{"formula": "Cu₂MoO₅", "sg": "#12", "xc": "HSE06", "largest single-site spin moment (m_max) [μB]": 0.748}
{"formula": "Ba₂OSe", "sg": "#129", "xc": "r²SCAN+rVV10", "self-trapped hole (STH) level above Ev [eV]": 0.59, "hole self-trapping energy [eV]": 0.21}
{"formula": "ordered ScMg₀.₅Zn₁.₅(101̄4)", "sg": "#164", "xc": "r²SCAN", "work function [eV]": 3.94}
{"formula": "CuHgPdO₄", "sg": "#74", "xc": "r²SCAN+U", "Curie–Weiss temperature [K]": -6.9}
{"formula": "Y₃InO", "sg": "#129", "xc": "r²SCAN", "reflectivity (450 nm) [%]": 43, "reflectivity (550 nm) [%]": 51, "reflectivity (633 nm) [%]": 54, "reflectivity (650 nm) [%]": 55}
{"formula": "Au₃In₂Bi₂(001)", "sg": "#12", "case": "slab thickness = 17.2 Å", "xc": "HSE06", "computed band gap Eg [eV]": 0.00}
{"formula": "Rb₃K₃SrI₈", "sg": "#166", "xc": "r²SCAN+rVV10", "⟨q_Bader⟩(Rb) [e]": 0.82, "⟨q_Bader⟩(K) [e]": 0.83, "⟨q_Bader⟩(Sr) [e]": 1.55, "⟨q_Bader⟩(I) [e]": -0.81}
{"formula": "C₈H₉BrF₃NO", "sg": "#1", "xc": "r²SCAN+rVV10", "bulk-to-shear modulus ratio": 1.84, "longitudinal wave velocity [km/s]": 3.37, "S-wave velocity VS [km/s]": 1.89, "mean acoustic wave velocity [km/s]": 2.11, "characteristic Debye temperature Θ [K]": 291, "minimum lattice thermal conductivity κ_min [W/m·K]": 0.86}
{"formula": "YCrAl₅", "sg": "#123", "xc": "r²SCAN", "enthalpy of formation [eV per atom]": -0.25}
{"formula": "YCl3", "sg": "P-31c", "xc": "HSE06", "computed Eg^dir [eV]": 6.28, "computed electronic band gap Eg with SOC included [eV]": 6.03}
{"formula": "V₃Rh", "sg": "#223", "xc": "r²SCAN", "abs. cross section per particle volume (small sphere in water, 400–700 nm) [μm²/μm³]": 10, "abs. cross section per particle volume (small sphere in water, 700–1350 nm) [μm²/μm³]": 2.4}
{"formula": "Zr₅NbRu₆", "sg": "#71", "xc": "r²SCAN", "Vzz at the Nb nucleus [×10²¹ V/m²]": 0.56, "asymmetry parameter of the electric field gradient at Nb": 0.36, "magnitude of e²qQ/h at the Nb site [MHz]": 4.34, "highest NQR transition frequency for Nb [MHz]": 0.715}
{"formula": "CaPdAgAu", "sg": "#119", "xc": "r²SCAN", "nearest-neighbour bond length d(Ca–Au) [Å]": 2.97, "nearest-neighbour bond length d(Ca–Pd) [Å]": 2.97, "nearest-neighbour bond length d(Pd–Ag) [Å]": 2.97}
{"formula": "ordered In₀.₈₇₅Ga₀.₁₂₅P", "sg": "#216", "case": "Sn incorporated on the In sublattice, Wyck. 4a, frac. coords. 0 0 0", "xc": "r²SCAN+rVV10 with HSE06 band edges", "(+/0) thermodynamic transition level above the valence band edge [eV]": 1.40, "(+/0) thermodynamic transition level below the conduction band edge [eV]": 0.01}
{"formula": "alpha-GeTe", "sg": "#160", "xc": "HSEsol", "average volume per atom [Å3/atom]": 26.5, "measured": "GeTe (Fm-3m): volume 26.81 Å³/atom (diffraction)"}
{"formula": "La₆Ge₂AsS₃", "sg": "#12", "xc": "r²SCAN+rVV10", "L* value": 60, "a* (CIELAB colour)": 2, "color parameter b*": -4, "CIELAB chroma": 4}
{"formula": "ordered Zr₀.₂₅Ti₀.₇₅N", "sg": "#221", "xc": "r²SCAN", "nearest-neighbour bond length d(Ti–N) [Å]": 2.17, "nearest-neighbour bond length d(Zr–N) [Å]": 2.17}
{"formula": "chalcostibite CuSbS2", "sg": "Pnma", "xc": "r²SCAN+rVV10", "computed direct band gap deformation potential ∂Eg,dir/∂ln V [eV]": -3.25, "hydrostatic bulk modulus [GPa]": 55.1, "measured": "bulk modulus 49 GPa (single crystal, synchrotron single-crystal XRD in neon)"}
{"formula": "Ta₃AsP₆O₂₄", "sg": "#146", "xc": "HSE06", "high-frequency dielectric constant": 3.07, "real part of the refractive index": 1.75, "refractive index anisotropy (Δn)": 0.025, "reflectivity below the band gap": 0.074, "electronic polarizability volume [Å³ per formula unit]": 47.0}
{"formula": "amorphous Ta64Zr22Si14 oxide", "xc": "r²SCAN+rVV10", "remark": "a learned potential made the glass", "mass density ρm [g/cc]": 6.383, "elastic modulus (E) [GPa]": 91.580, "⟨CN_cation⟩": 5.500, "avg. bond length [Å]": 1.955, "formation energy E_f [eV per atom]": -3.128}
{"formula": "ScZrTi₂As₂(101)", "sg": "#107", "case": "As termination above Ti, As and Zr", "xc": "r²SCAN", "work function [eV]": 4.27}
{"formula": "MgHf5Ru6", "sg": "Immm", "xc": "r²SCAN", "reflectivity (450 nm) [%]": 45, "reflectivity (550 nm) [%]": 48, "reflectivity (633 nm) [%]": 51, "reflectivity (650 nm) [%]": 50}
{"formula": "TiRhGe", "sg": "#46", "xc": "r²SCAN", "mean Ti Bader volume [Å^3]": 10.2, "mean Rh Bader volume [Å^3]": 18.0, "mean Ge Bader volume [Å^3]": 16.6}
{"formula": "orthorhombic BaSiO₃", "xc": "r²SCAN", "modulus of elasticity in shear [GPa]": 31.4, "elastic modulus (E) [GPa]": 80.4, "Poisson's ratio (μ)": 0.28, "mass per unit volume [g/cc]": 4.41, "hydrostatic bulk modulus [GPa]": 59.4, "universal anisotropy index A^U": 0.57, "measured": "density 4.399 g/cm³ (orthorhombic, 298 K)"}